Simulation summary

HSE03 predicts that ScInS2 (P63/mmc) (remark: without LO-TO splitting) has a top optical phonon of 374 cm-1.
SevenNet-l3i5 (machine-learned potential) gives SrSnSb2O8 (C2/m, no. 12) (remark: without LO-TO splitting) a top optical phonon of 777 cm-1.
r²SCAN predicts that lead titanium oxide (P2_1/m, no. 11) (remark: without LO-TO splitting) has a top optical phonon of 803 cm-1. When PbTiO3 (tetragonal perovskite, P4mm) is measured, the highest zone-centre phonon is 626.8 cm⁻¹ (ceramic, 300 K, unpolarised Raman).
MACE-MPA-0 (machine-learned potential) predicts that gadolinium nickel tin germanide (GdNiSn4Ge2) (R-3m, no. 166) (remark: without LO-TO splitting) has a top optical phonon of 180 cm-1.